First-principles data

Within DFT (r2SCAN), Sr3Lu4O9 [R3] (remark: without LO-TO splitting) is found to have a highest phonon wavenumber at q = 0 (without LO–TO splitting) of 674 cm-1. Within MACE-MPA-0 (machine-learned potential), LiTa3O8 [P21/c] (remark: without LO-TO splitting) is found to have a highest phonon wavenumber at q = 0 (without LO–TO splitting) of 900 cm-1. BiSbTe3 [P2/m] (pressure: 1 GPa) was studied in PET-OMAD-S+D3(BJ) (machine-learned potential) (remark: without LO-TO splitting), where its highest phonon wavenumber at q = 0 (without LO–TO splitting) equals 158 cm-1. In the lab, BiSbTe3 (alloy, R-3m) at ambient pressure shows a highest zone-centre phonon of 155.5 cm⁻¹ (Raman). Within hybrid DFT (HSE06), Cr2ZnN [P63/mmc] (remark: without LO-TO splitting) is found to have a highest phonon wavenumber at q = 0 (without LO–TO splitting) of 626 cm-1. Zn2Ga2O5 [R3m] was studied in DFT (r2SCAN) (remark: without LO-TO splitting), where its highest phonon wavenumber at q = 0 (without LO–TO splitting) equals 685 cm-1. LaAgCuZn3 [P-6m2] was studied in DFT (PBEsol) (remark: without LO-TO splitting), where its highest phonon wavenumber at q = 0 (without LO–TO splitting) equals 217 cm-1. Within EAM (force field), CoPdNi2 [R3m] ((0001) in-plane biaxial strain of +1.2%) (remark: without LO-TO splitting) is found to have a highest phonon wavenumber at q = 0 (without LO–TO splitting) of 291 cm-1. anatase titanium dioxide [I41/amd] was studied in DFT (PBEsol) (remark: without LO-TO splitting), where its highest phonon wavenumber at q = 0 (without LO–TO splitting) equals 621 cm-1. In experiments on it, the highest zone-centre phonon is 639 cm⁻¹ (anatase, powder, Raman). Within DFT (r2SCAN), Ca2Au3Si [R-3m] (remark: without LO-TO splitting) is found to have a highest phonon wavenumber at q = 0 (without LO–TO splitting) of 234 cm-1. Within DFT (r2SCAN), Pd2CoAu [P4/mmm] (remark: without LO-TO splitting) is found to have a highest phonon wavenumber at q = 0 (without LO–TO splitting) of 237 cm-1. Ca4PCl5 [C2/m] (+1% [100] uniaxial strain) was studied in DFT (r2SCAN) (remark: without LO-TO splitting), where its highest phonon wavenumber at q = 0 (without LO–TO splitting) equals 297 cm-1. Within BLYP, CdS [P3121] (remark: without LO-TO splitting) is found to have a highest phonon wavenumber at q = 0 (without LO–TO splitting) of 280 cm-1. When CdS (F-43m) is measured, the highest zone-centre phonon is 246 cm⁻¹ (film, 4.1 nm, 100 K, in situ resonant Raman). Al6P5As [P3m1] was studied in DFT (r2SCAN) (remark: without LO-TO splitting), where its highest phonon wavenumber at q = 0 (without LO–TO splitting) equals 484 cm-1. SrNiZnGe2 [I4mm] was studied in MACE-MPA-0 (machine-learned potential) (remark: without LO-TO splitting), where its highest phonon wavenumber at q = 0 (without LO–TO splitting) equals 217 cm-1. GaAl3As3Sb [P3m1] ((0001) in-plane biaxial strain of +2.4%) was studied in PET-MAD-S 1.6 (machine-learned potential) (remark: without LO-TO splitting), where its highest phonon wavenumber at q = 0 (without LO–TO splitting) equals 367 cm-1. Sr3AgSbO6 [R-3c] was studied in DFT (r2SCAN) (remark: without LO-TO splitting), where its highest phonon wavenumber at q = 0 (without LO–TO splitting) equals 630 cm-1. Within DFT (r2SCAN), BaScF5 [Immm] (remark: has imaginary modes; without LO-TO splitting) is found to have a highest phonon wavenumber at q = 0 (without LO–TO splitting) of 527 cm-1. CdCaTe2 [P4/mmm] was studied in vdW-DF3-opt1 (remark: without LO-TO splitting), where its highest phonon wavenumber at q = 0 (without LO–TO splitting) equals 190 cm-1. RbO2Cl [Cmcm] (+1% biaxial strain in the (001) plane) was studied in DFT (PBEsol) (remark: without LO-TO splitting), where its highest phonon wavenumber at q = 0 (without LO–TO splitting) equals 823 cm-1. Within DFT (PBEsol), Zr3WSi2 [Fmm2] (remark: without LO-TO splitting) is found to have a highest phonon wavenumber at q = 0 (without LO–TO splitting) of 393 cm-1. SnSi6C [Pm] ((100) in-plane biaxial strain of -0.75%) was studied in DFT (r2SCAN) (remark: without LO-TO splitting), where its highest phonon wavenumber at q = 0 (without LO–TO splitting) equals 736 cm-1. Within MACE-MPA-0+D3(BJ) (machine-learned potential), SrBi2HfO6 [R3] (remark: without LO-TO splitting) is found to have a highest phonon wavenumber at q = 0 (without LO–TO splitting) of 600 cm-1. Within DFT (r2SCAN), Ba3In4O9 [R32] (remark: has imaginary modes; without LO-TO splitting) is found to have a highest phonon wavenumber at q = 0 (without LO–TO splitting) of 675 cm-1. MnHC2O3 [P21/c] was studied in DFT (r2SCAN) (remark: without LO-TO splitting), where its highest phonon wavenumber at q = 0 (without LO–TO splitting) equals 3623 cm-1. Within DFT (r2SCAN), Ag2Ga2GeO6 [C2/m] (pressure: 9 GPa) (remark: without LO-TO splitting) is found to have a highest phonon wavenumber at q = 0 (without LO–TO splitting) of 664 cm-1. Within EAM (force field), ZrAuCu2 [Pmm2] (remark: doubtful: it relaxed to a cell whose proportions differ from the given one's by over 8%; without LO-TO splitting) is found to have a highest phonon wavenumber at q = 0 (without LO–TO splitting) of 205 cm-1. Within SevenNet-0 (machine-learned potential), In5PSb4 [I-4] (remark: without LO-TO splitting) is found to have a highest phonon wavenumber at q = 0 (without LO–TO splitting) of 272 cm-1. Y4N2Se2S [C2/m] was studied in DFT (r2SCAN) (remark: without LO-TO splitting), where its highest phonon wavenumber at q = 0 (without LO–TO splitting) equals 658 cm-1. MnCo3Ga2 [Cmmm] was studied in SevenNet-0 (machine-learned potential) (remark: without LO-TO splitting), where its highest phonon wavenumber at q = 0 (without LO–TO splitting) equals 257 cm-1. In2Se5S [P1] (+1% [001] uniaxial strain) was studied in rVV10 (remark: without LO-TO splitting), where its highest phonon wavenumber at q = 0 (without LO–TO splitting) equals 266 cm-1. Within DFT (r2SCAN), niobium diarsenide [C2/m] (+1.5% (001) biaxial strain, out-of-plane dimension fixed) (remark: without LO-TO splitting) is found to have a highest phonon wavenumber at q = 0 (without LO–TO splitting) of 276 cm-1. In the lab, unstrained NbAs2 (monoclinic, C2/m) shows a highest zone-centre phonon of 300 cm⁻¹ (single crystal, 10 K, polarized Raman scattering). iron chromium sulfide [C2/m] (pressure: 3 GPa) was studied in DFT (PBEsol) (remark: without LO-TO splitting), where its highest phonon wavenumber at q = 0 (without LO–TO splitting) equals 459 cm-1. In the lab, FeCr2S4 (cubic spinel, Fd-3m) at ambient pressure shows a highest zone-centre phonon of 380 cm⁻¹ (single crystal, FIR reflectivity).